According to HSE06 hybrid DFT, MgMnB2O5 (space group P-1) has a highest magnetic moment on any atom of 4.15 μ_B, a magnetisation μ_0M of 0.00 T and a lowest energy among non-FM spin configurations, referenced to FM of -18 meV per magnetic atom.
At the r2SCAN meta-GGA level, YFe3Al2 (space group Cmmm) shows a highest magnetic moment on any atom of 2.62 μ_B, a magnetisation μ_0M of 0.86 T, an abs(P(E_F)) of 2 % and a lowest energy among non-FM spin configurations, referenced to FM of 54 meV per magnetic atom.
At the r2SCAN meta-GGA level, GdYCu2O4 (space group R-3m) shows a highest magnetic moment on any atom of 6.85 μ_B, a magnetisation μ_0M of 0.00 T and a lowest energy among non-FM spin configurations, referenced to FM of -5 meV per magnetic atom.
According to r2SCAN meta-GGA, Sr7Al12ZrO24Se2 (space group Cm) has a highest magnetic moment on any atom of 0.78 μ_B, a magnetisation μ_0M of 0.00 T and a lowest energy among non-FM spin configurations, referenced to FM of -2 meV per magnetic atom.
At the r2SCAN+D4 level, Y2C electride (space group R-3m) shows a highest magnetic moment on any atom of 0.02 μ_B, a magnetisation μ_0M of 0.05 T and an abs(P(E_F)) of 5 %.
According to r2SCAN meta-GGA, NiV9O15 (space group P-1) (remark: the magnetic order is undecided) has a highest magnetic moment on any atom of 1.50 μ_B, a magnetisation μ_0M of 0.71 T, an abs(P(E_F)) of 100 % and a lowest energy among non-FM spin configurations, referenced to FM of -23 meV per magnetic atom.
According to r2SCAN+rVV10, Mn2NbSn (space group Fm-3m) has a highest magnetic moment on any atom of 3.47 μ_B, a magnetisation μ_0M of 0.97 T, an abs(P(E_F)) of 32 % and a lowest energy among non-FM spin configurations, referenced to FM of 166 meV per magnetic atom.
According to r2SCAN meta-GGA, Rh2MnPb (space group Fm-3m) has a highest magnetic moment on any atom of 4.08 μ_B, a magnetisation μ_0M of 0.91 T and an abs(P(E_F)) of 58 %. Measurements on it find a net moment of 1.03 μB/atom.